Computed values

compound; space group; system; observed; method; calculated lowest direct bandgap [eV]
germanium carbide; R-3m; (0001) biaxial strain, ε = -1.2%; -; HSE06@PBE; 2.954
LiF; Fm-3m; -; optical gap = 12.6 eV (lowest exciton); HSE06; 11.59
silicon carbide; P-6m2; -; SiC (3C, F-43m): smallest direct gap = 6.0 eV (298 K); LDA (VWN); 1.786
BiSbSe2Te; -; 2D slab, under an in-plane biaxial strain of -2%; -; r2SCAN; 1.399